crystal; symmetry; system; theory; volume per atom [A^3/atom]; expt.
C2Br6Zn; P2_1/c; external pressure of 2 GPa; rVV10; 25.4; -
KUSe4; C2/m; -; r2SCAN+rVV10; 28.9; -
Ni2AuGa; Fm-3m; -; AM05; 12.8; -
Ga2AlInP3As; Cm; -; HSEsol; 21.7; -
La2SeH4; R-3m; -; vdW-DF-C09; 15.0; -
HfOSe; P2_13; -; rev-vdW-DF2; 16.3; -
MnCoSi; Pnma; -; PET-OMat-S (machine-learned potential); 11.9; volume 12.34 Å³/atom (diffraction)
Mg2Sb2SeS3I2; Cm; -; r2SCAN+SOC; 26.4; -
PdCo8; I4/mmm; under biaxial strain of +1% in the (001) plane; SevenNet-0 (machine-learned potential); 11.4; -
cristobalite silica; P4_12_12; -; PBEsol+U; 14.7; volume 14.36 Å³/atom (301 K, diffraction)
AlUTiO6; P-31c; -; r2SCAN+U; 11.2; -
Cu2ZnNiO4; P2/c; -; r2SCAN+U; 9.8; -
FeV3Sb2(PO4)6; P1; -; r2SCAN+U; 13.1; -
NaCu2TiTe3; R3m; -; DFT-r2SCAN; 23.8; -
Hf9Ni11; I4/m; -; DFT-r2SCAN; 15.4; -
Ba2HgSbBi; Cmc21; -; DFT-PBEsol; 37.2; -
Au2Zn4Ga; C2/m; -; DFT-r2SCAN; 16.5; -
Sr2InGaN; P21/m; -; r2SCAN+rVV10; 25.6; -
Rb2Ac2USe6; C2/m; -; r2SCAN+rVV10; 37.2; -
ZrRhPt; P63/mmc; -; HSE12s; 16.3; -
K2PaUTe4; P2/m; -; r2SCAN+rVV10; 35.8; -
BaLuTe2Cl; P4/mmm; -; DFT-HSE06; 35.3; -
tungsten oxytetrafluoride (WOF4); C2/c; -; BEEF-vdW; 16.2; WOF4 (C2/m): volume 14.86 Å³/atom (diffraction)
Sc6Rh2Ga; Immm; -; DFT-r2SCAN; 20.4; -
HgGaBr; P3m1; -; r2SCAN+rVV10; 28.3; -
CdAt2; R-3m; at 2 GPa; optB88-vdW; 37.4; -
Mg2Zn2SSe3; P3m1; uniaxial strain ∥ [11-20]: +1%; SevenNet-0 (machine-learned potential); 24.5; -
In2F3; C2/m; -; AM05; 18.6; -
In4AlS6; Cc; -; r2SCAN+rVV10; 25.3; -
Sr2ZnGa3Ge4; P-4m2; -; DFT-r2SCAN; 21.4; -
GaAlSb2; P-4m2; -; DFT-r2SCAN; 29.2; -
TiTa2Mo5; I4/mmm; -; PET-MAD-S 1.6 (machine-learned potential); 16.3; -